DFT results

According to r2SCAN, ZrTaAlC [P-6m2] has a unscreened plasma energy of free electrons of 3.50 eV, a least unscreened plasma energy over polarisations of 2.94 eV, a lowest plasmon of 18.60 eV, a sunlight absorbed by an opaque piece of 48 %, a daylight through a 10 nm film of 27 % and a width of hyperbolic range of 0.00 eV.
At the r2SCAN level, kagome FeSn shows a unscreened plasma energy of free electrons of 4.90 eV, a least unscreened plasma energy over polarisations of 4.51 eV, a lowest plasmon of 15.58 eV, a plasmonic quality −ε1/ε2 at 633 nm of 0.31, a sunlight absorbed by an opaque piece of 39 % and a daylight through a 10 nm film of 31 %. When it is measured, the plasma energy is 2.38 eV (along c, by optical reflectivity, on a single crystal).
According to r2SCAN, TiVAl6 [P4/mmm] has a unscreened plasma energy of free electrons of 2.59 eV, a least unscreened plasma energy over polarisations of 2.21 eV, a lowest plasmon of 16.95 eV, a sunlight absorbed by an opaque piece of 47 %, a daylight through a 10 nm film of 14 % and a width of hyperbolic range of 0.00 eV.
At the r2SCAN+rVV10 level, BaSnBi [Cmcm] shows a unscreened plasma energy of free electrons of 3.41 eV, a least unscreened plasma energy over polarisations of 1.74 eV, a lowest plasmon of 10.92 eV, a plasmonic quality −ε1/ε2 at 633 nm of 0.04 and a sunlight absorbed by an opaque piece of 43 %.
At the r2SCAN level, TiMoAl6 [P4/mmm] shows a unscreened plasma energy of free electrons of 1.97 eV, a lowest plasmon of 17.66 eV, a sunlight absorbed by an opaque piece of 47 %, a daylight through a 10 nm film of 20 %, a width of hyperbolic range of 0.00 eV and a mean interband ε2 from 800 to 2500 nm of 21.
According to r2SCAN, YPd2Ga [Pnma] has a unscreened plasma energy of free electrons of 3.55 eV, a least unscreened plasma energy over polarisations of 2.90 eV, a lowest plasmon of 12.43 eV, a plasmonic quality −ε1/ε2 at 633 nm of 0.19, a sunlight absorbed by an opaque piece of 43 % and a daylight through a 10 nm film of 29 %.
According to r2SCAN+rVV10, La4Ni3Sb8 [I-42m] has a unscreened plasma energy of free electrons of 3.04 eV, a least unscreened plasma energy over polarisations of 1.19 eV, a lowest plasmon of 14.49 eV, a sunlight absorbed by an opaque piece of 44 %, a daylight through a 10 nm film of 40 % and a width of hyperbolic range of 0.00 eV.
According to r2SCAN, HfPd6Al5 [Immm] has a unscreened plasma energy of free electrons of 4.82 eV, a least unscreened plasma energy over polarisations of 3.74 eV, a lowest plasmon of 17.05 eV, a plasmonic quality −ε1/ε2 at 633 nm of 0.25, a sunlight absorbed by an opaque piece of 38 % and a daylight through a 10 nm film of 31 %.
According to r2SCAN, VNiZn2 [P4/mmm] has a unscreened plasma energy of free electrons of 3.10 eV, a least unscreened plasma energy over polarisations of 2.60 eV, a lowest plasmon of 15.55 eV, a sunlight absorbed by an opaque piece of 44 %, a daylight through a 10 nm film of 18 % and a width of hyperbolic range of 0.00 eV.
According to r2SCAN, Mo3B [Cmcm] has a unscreened plasma energy of free electrons of 4.40 eV, a least unscreened plasma energy over polarisations of 3.97 eV, a sunlight absorbed by an opaque piece of 38 %, a daylight through a 10 nm film of 14 %, a width of hyperbolic range of 0.00 eV and a mean interband ε2 from 800 to 2500 nm of 53.
According to r2SCAN, LaYNiRh [Amm2] has a unscreened plasma energy of free electrons of 4.00 eV, a least unscreened plasma energy over polarisations of 3.64 eV, a lowest plasmon of 10.07 eV, a plasmonic quality −ε1/ε2 at 633 nm of 0.07, a sunlight absorbed by an opaque piece of 42 % and a daylight through a 10 nm film of 20 %.
According to r2SCAN, Ca3Ni2Sn7 [Cmmm] has a unscreened plasma energy of free electrons of 4.42 eV, a least unscreened plasma energy over polarisations of 2.86 eV, a lowest plasmon of 13.33 eV, a plasmonic quality −ε1/ε2 at 633 nm of 0.20, a sunlight absorbed by an opaque piece of 38 % and a daylight through a 10 nm film of 26 %.
At the r2SCAN level, Ag2In3Sn4 [C2/m] shows a unscreened plasma energy of free electrons of 6.40 eV, a least unscreened plasma energy over polarisations of 5.74 eV, a lowest plasmon of 12.05 eV, a plasmonic quality −ε1/ε2 at 633 nm of 1.2, a sunlight absorbed by an opaque piece of 18 % and a daylight through a 10 nm film of 16 %.
At the r2SCAN level, Zr8Sb [I4/mmm] shows a unscreened plasma energy of free electrons of 2.98 eV, a lowest plasmon of 16.57 eV, a plasmonic quality −ε1/ε2 at 633 nm of 0.20, a sunlight absorbed by an opaque piece of 37 %, a daylight through a 10 nm film of 22 % and a width of hyperbolic range of 0.00 eV.
At the r2SCAN+rVV10 level, Ac2IrBr [R-3m] shows a unscreened plasma energy of free electrons of 2.35 eV, a least unscreened plasma energy over polarisations of 0.93 eV, a lowest plasmon of 11.97 eV, a sunlight absorbed by an opaque piece of 59 %, a daylight through a 10 nm film of 52 % and a width of hyperbolic range of 0.00 eV.
According to r2SCAN, Pt3As2 [Ibam] has a unscreened plasma energy of free electrons of 3.70 eV, a least unscreened plasma energy over polarisations of 3.32 eV, a lowest plasmon of 19.45 eV, a plasmonic quality −ε1/ε2 at 633 nm of 0.22, a sunlight absorbed by an opaque piece of 41 % and a daylight through a 10 nm film of 25 %.